r2SCAN+rVV10 run on hexagonal yttrium chloride (YCl3) in P63/m, #176 finished: pressure coefficient of the mean refractive index = 18.95 10⁻³ per GPa, largest stress-optical coefficient = 9.18 per TPa, maximum M2 (longitudinal acoustic mode) = 11.7 10⁻¹⁵ s³/kg, highest value of the Brillouin figure n⁷p²/(ρv) = 290.6 10⁻⁹ m² s/kg
r2SCAN+rVV10 run on Tl5Te2Br in I4/mcm finished: net spin moment = 0.0 μB/atom
r2SCAN+rVV10 run on orthorhombic Cs2PtSn2 intermetallic in Cmmm, #65 finished: lowest plasma energy Ep over electric-field directions = 0.76 eV, solar absorptance αs (flat surface) = 66 %, plasmonic FOM (−Re ε/Im ε) at 633 nm = 0.00, optical reflectivity at a wavelength of 633 nm = 19 %, visible light transmittance of a film 10 nm thick = 71 %, polarised reflectance contrast ΔR at 633 nm = 11 points
r2SCAN, from the Fermi surface run on FeRh3 in Cmmm finished: mean free-carrier plasma frequency ωpl = 6.00 eV
DFT-r2SCAN run on monoclinic CsHBr2 in C2/m, #12 finished: E_compound − E_competing phases = 30 meV per atom
DFT-PBEsol run on tetragonal TaTiCN in P4/mmm, #123 finished: Debye temperature from elastic wave velocities = 676.6 K
r2SCAN+rVV10 run on TaS4I in P2/m finished: density ρ = 4.43 g cm⁻³, cohesive energy = 4.27 eV per atom, electronic DOS g(EF) = 0.108 per eV per atom
r2SCANh run on tetragonal magnesium cadmium zinc sulfide Mg2CdZn2S5 in I-4m2, #119 finished: computed band gap = 3.4 eV
DFT-PBE run on rocksalt calcium selenide finished: atomic volume = 26 Å^3/atom
DFT-PBEsol run on zincblende boron arsenide finished: lattice parameter along the a axis = 4.778 Å, density ρ = 5.222 g cm⁻³, mean NN distance = 2.069 Å, average distance d_avg from As to the 4 nearest atoms = 2.069 Å; vs expt.: a = 4.777 Å (diffraction), density = 5.22 g/cm³ (zincblende, 300 K)
DFT-r2SCAN run on tetragonal hafnium tantalum hydride HfTaH4 in I41/amd, #141 finished: atomic volume = 8 Å^3/atom
DFT-PBEsol run on Rh in Fm-3m finished: atomic volume = 14 Å^3/atom; vs expt.: volume = 13.75 Å³/atom (diffraction)
DFT-PBE run on CsRh2Pb2 in I4/mmm, (001) surface, another cut finished: specific surface energy = 0.4 J/m2
DFT-PBE run on orthorhombic HgSiS3 in F222, #22 finished: density ρ = 2.73 g cm⁻³, E_compound − E_competing phases = 45 meV per atom, cohesive energy = 3.21 eV per atom
DFT-r2SCAN run on orthorhombic scandium nickel silicide ScNiSi in Pnma, #62 finished: spectral width of the hyperbolic region = 0.00 eV, CIELAB chroma = 5, L* value = 74, a* (+ red, − green) = 3, b* component in CIE L*a*b* color space = 4, lowest plasma energy Ep over electric-field directions = 2.42 eV
DFT-PBEsol run on orthorhombic ScReAl intermetallic in Imma, #74 finished: density ρ = 8.49 g cm⁻³, electronic DOS g(EF) = 0.72 per eV per atom
DFT-PBE run on rhombohedral Zn5S2Se2Te in R3m, #160, (11-20) surface, 4.0 Å film finished: surface ionization potential = 5.9 eV
r2SCAN+rVV10 run on monoclinic ZrHfSeS5 in Pm, #6 finished: density ρ = 4.99 g cm⁻³, cohesive energy = 5.23 eV per atom
rev-vdW-DF2 run on Ti2O3(CNO)2 in P-1 finished: density ρ = 2.59 g cm⁻³
r2SCAN+U run on CrTc3O6 in P1 finished: computed band gap = 0.0 eV
DFT-PBE run on cubic iridium silicide Ir3Si in Pm-3m, #221 finished: B0 = 302 GPa
DFT-PBE run on Cs3AlBi2 in Ibam finished: density ρ = 4.68 g cm⁻³, E_compound − E_competing phases = -11 meV per atom, cohesive energy = 2.12 eV per atom
r2SCAN+U run on Ni2TiO4 in I4/mmm finished: density ρ = 5.45 g cm⁻³, E_compound − E_competing phases = 120 meV per atom
DFT-PBE run on triclinic CsHIF7 in P-1, #2 finished: heat of formation = -1.9 eV per atom
LAK run on CoIr2Al3 in P-3m1 (remark: doubtful: it includes the strain energy of another functional's geometry) finished: E_mix (ref. CoAl and IrAl, both Pm-3m) = -18.25 meV per atom
r2SCAN+U run on BeAl2VO6 in P-1 finished: computed band gap = 1.5 eV
HSE06, of the electrons alone, at long wavelengths run on SrMgHF3 in Cmc21 finished: birefringence magnitude = 0.034, refr. index = 1.510
PET-OMAD-S (machine-learned potential) run on rhombohedral calcium titanate (CaTiO3) in R-3, #148 finished: C44 = 58.14 GPa, νH = 0.310, longitudinal acoustic velocity (polycrystalline average) = 7.700 km s⁻¹, transverse sound velocity vt of the polycrystalline aggregate = 4.040 km s⁻¹, Debye temperature from elastic wave velocities = 588.9 K; vs expt.: CaTiO3 (orthorhombic, Pnma): longitudinal speed of sound = 8.84 km/s (polycrystal); CaTiO3 (perovskite, Pnma): Poisson's ratio = 0.25, transverse speed of sound = 5.07 km/s (isotropic aggregate), Debye temperature = 750 K (from elastic constants, from room-temperature mean sound velocity)
DFT-r2SCAN run on trigonal CrLi4S2Br3 in P-3m1, #164 finished: largest local moment = 2.87 μ_B, saturation magnetization = 0.19 T, min(E_non-FM) − EFM = 0.0 meV per magnetic atom
DFT-PBE run on BaSrHf2O6 in Fm-3m finished: heat of formation = -3.4 eV per atom
r2SCAN+U run on tetragonal barium silver cobalt fluoride BaAgCoF6 in I-4, #82 finished: atomic volume = 14 Å^3/atom
DFT-PBEsol run on TiTaAl2 in P4/mmm finished: lowest optical phonon frequency at Γ (imaginary shown as negative) = 132.6 cm⁻¹, 300 K lattice-scattering resistivity in the basal plane = 15.80 μΩ-cm, phonon-induced electrical resistivity in the c direction at 300 K = 16.88 μΩ-cm, EPC constant λ = 0.385, 300 K electron mean free path = 6.923 nm